| Crystal | Symmetry | Case | Functional | Remark | Result | lab value |
|---|---|---|---|---|---|---|
| tetragonal VCoRu<sub>2</sub> | P4/mmm | - | r²SCAN | - | average cobalt spin moment with its induced spin polarisation included 1.09 Bohr magnetons | - |
| triclinic Rb<sub>2</sub>Rh(NO<sub>3</sub>)<sub>5</sub>·H<sub>2</sub>O | P-1 | - | r²SCAN | - | shear modulus G 7.9 GPa; Young's modulus E 20.2 GPa; Poisson's coefficient ν 0.28; calculated density 2.89 g/cc; bulk modulus 14.8 GPa; Ranganathan–Ostoja-Starzewski anisotropy index 1.6 | - |
| monoclinic SrCaPd | P2<sub>1</sub>/c | - | r²SCAN | - | magnetic moment per atom 0.00 μB/atom | - |
| hexagonal La<sub>3</sub>NiInS<sub>7</sub> | P6<sub>3</sub> | at T = 600 K | r²SCAN | - | κ<sub>L</sub>,a 0.63 W/m-K; lattice thermal conductivity along the b axis 0.63 W/m-K; lattice thermal conductivity along the c axis 0.96 W/m-K | - |
| monoclinic BaZrWN<sub>4</sub> | P2<sub>1</sub>/m | - | r²SCAN | - | b-axis hole effective mass 0.61 m_0; hole effective mass at 20 degrees from the crystallographic a direction 6.1 m_0; hole effective mass at 20° from the c* axis 31 m_0 | - |
| cubic In<sub>3</sub>TaS<sub>4</sub> | I-43m | - | PBEsol | - | minimum optical phonon frequency ω<sub>min</sub> at the Γ point (imaginary modes negative) 24.76 cm-1; average high-frequency dielectric constant 9.352; orientationally averaged refractive index in the long-wavelength limit 3.058; linear birefringence (e-ray index minus o-ray index) 0.000 | - |
| CsHg2GaTe4 | I222 | - | PET-OMat-S (machine-learned potential) | - | enthalpy of formation -0.44 eV per atom | - |
| SrTiP2O8 | C2/m, no. 12 | - | MACE-MPA-0 (machine-learned potential) | - | volume 13.6 Å3/atom | SrTiP2O8 (C2/c): volume = 12.90 Å³/atom (293 K, diffraction) |
| BaGa4Sb2O12 | I4/m | - | r²SCAN | - | electron Fröhlich coupling constant 1.88; e⁻ polaron binding energy 108 meV; polaron mass for electrons 0.46 m_0; Fröhlich electron-phonon coupling parameter for holes 5.25; hole polaron binding energy 319 meV; effective mass of the hole polaron 12 m_0 | - |
| Ac3Si2S8I | C2/c | S vacancy, site 8f at 0.22 0.43 0.41 | r2SCAN+rVV10 with HSE06 band edges | further charges may be stable | unpaired-spin count for q = +2 0.00; unpaired-spin count for q = 0 0.00; unpaired-spin count for q = -1 1; unpaired-spin count for q = -2 0.00 | - |
| orthorhombic Y<sub>4</sub>AlS<sub>3</sub> | Cmmm | - | r²SCAN | - | bulk modulus B<sub>0</sub> 79 GPa | - |
| orthorhombic NbRuCoAl | Pmmm | - | PBEsol | - | minimum optical phonon frequency ω<sub>min</sub> at the Γ point (imaginary modes negative) 152.2 cm-1 | - |
| monoclinic CsCdInTe<sub>3</sub> | C2/c | - | r2SCAN+rVV10 | - | d<sub>NN</sub>(In–Te) 2.78 angstrom; d<sub>NN</sub>(Cd–Te) 2.81 angstrom; d<sub>NN</sub>(Cs–Te) 3.82 angstrom | - |
| CaNi4GeP2 | P4/mmm | - | PET-OMat-S (machine-learned potential) | - | isotropic shear modulus μ (Hill approximation) 54.76 GPa; modulus of elasticity (Hill average) 143.4 GPa; elastic stiffness constant C<sub>11</sub> 219.3 GPa; elastic stiffness constant C<sub>12</sub> 66.43 GPa; elastic stiffness constant C<sub>13</sub> 91.52 GPa; elastic stiffness constant C<sub>33</sub> 190.2 GPa | - |
| rhombohedral Ag<sub>2</sub>ZrTeO<sub>6</sub> | R-3 | - | r²SCAN | without LO-TO splitting | highest Γ-point phonon frequency 820 cm-1 | - |
| cubic YAg<sub>3</sub>Ni<sub>4</sub>O<sub>12</sub> | Im-3 | - | r2SCAN+U | - | mean Ag Bader volume 12.9 Å³; mean Y Bader volume 11.6 Å³; mean Ni Bader volume 7.3 Å³; mean O Bader volume 10.1 Å³ | - |
| La6Pt4Bi | Cmcm | - | r²SCAN | - | total spin magnetic moment with spin-orbit coupling 0.67 μB per formula unit | - |
| HP3-SiS<sub>2</sub> | - | Cl incorporated on the S sublattice (Cl<sub>S</sub>), at the chemical potential limit most favorable to the defect | r2SCAN with HSE06 band edges | - | defect formation energy E^f for a mid-gap Fermi level 1.33 eV | - |
| orthorhombic CsCuScF<sub>6</sub> | Imma | - | r2SCAN+U | - | theoretical band gap 2.97 eV | - |
| monoclinic Na<sub>2</sub>(NH<sub>3</sub>)H<sub>2</sub> | Cm | - | HSE06 | - | theoretical band gap 4.25 eV | - |
| MgVO2 | Fd-3m | at 600 K | r2SCAN+U | - | cubic force at classical thermal amplitudes (% of harmonic) 21; four-phonon scattering as a percentage of all scattering of heat-carrying phonons 10 | - |
| P4/mbm Ta3B2(100) on Fm-3m TiN(100) | - | - | r2SCAN+rVV10 | - | work of separation 2.75 J m⁻²; minimum atom–atom distance between film and substrate 2.17 angstrom; work function of Ta<sub>3</sub>B<sub>2</sub> minus that of TiN 0.909 eV | - |
| tetragonal HfTaN | P4/nmm | (111) facet | r²SCAN | - | specific surface energy 2.50 J m⁻² | - |
| rhombohedral Ni<sub>3</sub>Sn<sub>2</sub>V(PO<sub>4</sub>)<sub>6</sub> | R3 | - | HSE06 | - | max. abs. magnetic moment per Ni atom (within atomic spheres) 1.73 Bohr magnetons; max. abs. magnetic moment per V atom (within atomic spheres) 0.79 Bohr magnetons | - |
| rhombohedral LiGa(CO<sub>3</sub>)<sub>2</sub> | R-3 | - | r²SCAN | - | hole eff. mass (ab plane) 2.4 m_0; hole effective mass along the c axis 23 m_0 | - |
| orthorhombic Ba<sub>2</sub>Zn<sub>3</sub>Ga | Fmmm | - | r²SCAN | - | avg. Bader charge (Ba) 1.19 e; avg. Bader charge (Zn) -0.51 e; avg. Bader charge (Ga) -0.85 e | - |
| Zn3Sb4O6F6 | I-43m | - | GW (G0W0 from r2SCAN) | - | theoretical band gap 5.70 eV | - |
| orthorhombic SnSiP<sub>3</sub> | Pnma | holes | HSE06+SOC | - | maximum S²σ/τ at room temperature 0.0044 ×10¹⁰ W/(m K² s) | - |
| Rb2AuI | R-3m | - | r2SCAN+rVV10 | - | density of states effective mass for electrons 1.2 m_0; effective density of states at the conduction band edge at room temperature 3.3e+19 cm^-3; energy difference between the first and second conduction bands 1.14 eV; effective mass of holes 4.3 m_0; effective hole mass for density of states calculations 12 m_0; valence-band effective DOS at room temperature 1.1e+21 cm^-3 | - |
| orthorhombic Mn<sub>9</sub>Co<sub>4</sub>Po<sub>3</sub> | Cmmm | - | r²SCAN | - | r2SCAN saturation magnetization μ_0M_s 0.00 T | - |
| orthorhombic BaHgSe<sub>2</sub> | Pmc2<sub>1</sub> | Ba-site vacancy (V<sub>Ba</sub>), Wyckoff position 2a at (0, 0.39, 0.32), chemical potentials most favourable to the defect | r2SCAN+rVV10 with HSE06 band edges | - | defect formation energy E^f for a mid-gap Fermi level 1.48 eV | - |
| orthorhombic Zr<sub>3</sub>Ni<sub>6</sub>P<sub>5</sub> | Pmmn | - | r²SCAN | - | avg. Bader charge (Zr) 1.73 e; avg. Bader charge (Ni) -0.11 e; avg. Bader charge (P) -0.91 e | - |